{"formula": "Ga8GeO14 (013) surface", "sg": "Pmc21, orthorhombic", "xc": "r2SCAN meta-GGA", "remark": "perhaps lowered by a distortion", "surface energy [J/m2]": 1.21}
{"formula": "thallium samarium dysprosium sulfide (Tl3Sm2DyS6)", "sg": "C2/m, monoclinic", "xc": "r²SCAN+rVV10", "distance to the next valence band [eV]": 1.06}
{"formula": "Sc-Sn compound Sc7Sn3", "sg": "Immm, orthorhombic", "xc": "r2SCAN meta-GGA", "log moment slope with log volume": 0.42, "hydrostatic bulk modulus [GPa]": 72.3}
{"formula": "NbAlN", "sg": "P4/nmm", "xc": "MACE-MPA-0 (machine-learned potential)", "volume [Å³/atom]": 12.3}
{"formula": "rhombohedral graphite (C)", "sg": "R-3m", "case": "at 4 GPa", "measured": "C (R-3m) at ambient pressure: volume 8.74 Å³/atom (diffraction)", "xc": "optB88-vdW", "volume [Å³/atom]": 8.2}
{"formula": "ZnSeO3·H2O", "sg": "P21/c, monoclinic", "case": "n-type carriers", "xc": "HSE06+SOC", "Seebeck coefficient at 900 K (doping 1e+18 per cm³) [μV/K]": -825, "Seebeck coefficient at 900 K (doping 1e+19 per cm³) [μV/K]": -627, "Seebeck coefficient at 900 K (doping 1e+20 per cm³) [μV/K]": -428, "Seebeck coefficient at 900 K (doping 1e+21 per cm³) [μV/K]": -230}
{"formula": "ordered In0.5Ga0.5N", "sg": "Pmc21, orthorhombic", "case": "V_N, Wyckoff position 2b at (0.5, 0.36, 0.14)", "xc": "HSE06 hybrid DFT", "remark": "further charges may be stable", "transition level above valence band (+2/+1) [eV]": 0.04, "transition level below conduction band (+2/+1) [eV]": 1.54, "transition level above valence band (+1/0) [eV]": 1.57, "transition level below conduction band (+1/0) [eV]": 0.01}
{"formula": "sodium barium bromide (Na6BaBr8)", "sg": "Fm-3m, cubic", "xc": "r²SCAN+rVV10 shifted to the HSE06 gap", "onset of direct absorption at 10 per μm [eV]": 6.25, "direct absorption at 589 nm [per μm]": 0.00, "efficiency of an ideal solar cell 0.5 μm thick by direct absorption [%]": 0.0}
{"formula": "AgCuNiF6", "sg": "P-1", "xc": "r²SCAN+U", "field gradient Vzz (Cu) [×10²¹ V/m²]": 25.0, "field gradient's asymmetry (Cu)": 0.20, "quadrupole coupling size (Cu) [MHz]": 133, "highest NQR line (Cu) [MHz]": 66.8, "field gradient Vzz (Ni) [×10²¹ V/m²]": 0.98, "field gradient's asymmetry (Ni)": 0.60}
{"formula": "manganese iron boride (Mn2FeB2)", "sg": "P4/mbm, tetragonal", "xc": "DFT (PBEsol)", "volume [Å³/atom]": 8.4}
{"formula": "MnCo4Al5", "sg": "P4/mmm", "case": "(110) surface", "xc": "r2SCAN meta-GGA", "surface energy [J/m2]": 2.14}
{"formula": "amorphous Fe0.81Ni0.07B0.12", "xc": "r2SCAN meta-GGA", "remark": "a learned potential made the glass", "density [g/cm³]": 7.54}